DFT results

Within r2SCAN meta-GGA, tetragonal CdF8Li2Zr [I-4, no. 82] is found to have a mean electron mass of 8.10 electron masses.

Within r2SCAN meta-GGA, SrTiO3 [P21/m] (at 300 K) is found to have a cubic forces at classical thermal displacements percent of harmonic of 15, a four phonon percent of heat carrying phonons scattering of 15 and a tunnelling percent of conductivity of 5.

Within r²SCAN+rVV10, orthorhombic AsLa3Sb2 [Immm, no. 71] is found to have a states at Fermi level with spin-orbit coupling of 0.09 per eV per atom.

Within r²SCAN+rVV10, monoclinic S2Se3Sn4 [C2/m, no. 12] is found to have a width of hyperbolic range of 0.00 eV and a mean interband ε2 from 800 to 2500 nm of 16.

Within an estimate of Ce³⁺'s light (r²SCAN+U ΔSCF and a learned potential's force constants, scaled to measurement), monoclinic B4Ba2CaO12Sr3 [P2/m, no. 10] is found to have an estimated energy of Ce³⁺'s 5d-4f emission of 2.45 eV.

Within r²SCAN+U+rVV10, tetragonal Cl6Cs2CuHg [I4/mmm, no. 139] is found to have a field gradient Vzz (Cs) of -0.78 ×10²¹ V/m², a field gradient's asymmetry (Cs) of 0.00, a quadrupole coupling size (Cs) of 0.064 MHz, a highest NQR line (Cs) of 0.014 MHz, a field gradient Vzz (Cu) of -10.5 ×10²¹ V/m² and a field gradient's asymmetry (Cu) of 0.00.

V on Cd's site in Cd4Te3S [Pmm2] (site 1b at 0 0.5 0.06, in the growth that favours it most) was studied in r²SCAN+rVV10 with HSE06 band edges, where its formation energy with Fermi level at valence band top (charge +2) equals 1.33 eV, its formation energy with Fermi level at valence band top (charge +1) equals 0.86 eV, its formation energy with Fermi level at valence band top (charge 0) equals 1.48 eV and its formation energy with Fermi level at valence band top (charge -1) equals 3.58 eV.

Within PET-OMat-S (machine-learned potential), K3In2Br5 [I4/mmm] is found to have a lowest optical phonon at the zone centre (negative if imaginary) of 17.40 cm⁻¹.

Within r²SCAN shifted to the HSE06 gap, monoclinic Na2PuS4Sc [P2/m, no. 10] is found to have a refractive index at 589 nm (nearly perpendicular to the ab plane) of 2.24, a refractive index at 589 nm (along b) of 2.62 and a refractive index at 589 nm (at 3° from a) of 2.65.

Within r2SCAN meta-GGA, orthorhombic NiOZr3 [Cmcm, no. 63] ((010) in-plane biaxial strain of +1.5%) is found to have a volume of 16 Å³ per atom.

cubic FeMgSc4 [F-43m, no. 216] was studied in r2SCAN meta-GGA, where its electrons outside the atoms per formula unit equals 0.42.

AgMg2AlS4 [I-42m] was studied in r²SCAN+rVV10, where its lattice thermal conductivity in its best direction at 300 K by the Boltzmann equation in r2SCAN equals 3.79 W/(m K) and its rise in the lattice thermal conductivity in r2SCAN with dispersion forces at 300 K with one isotope of each element equals 1.0 %.

Within r²SCAN+rVV10 with HSE06 band edges, an AlInP2(100) [P-4m2] [zincblende (110)]/SiC2N4(110) [Pn-3m] stack is found to have a valence offset (film less substrate) of 2.08 eV and a conduction offset (film less substrate) of -1.29 eV.

Within r2SCAN meta-GGA, ScSn [Cmcm] is found to have an energy of formation of -0.7 eV per atom.

Within TM, a neutral O interstitial in VTiTaC3 [P3m1] (24-atom cell) is found to have a density of states within about 0.4 eV of the Fermi level of 0.315 states/eV per atom.

trigonal FK2S2V [P-3m1, no. 164] was studied in r2SCAN meta-GGA, where its volume equals 20 Å³ per atom.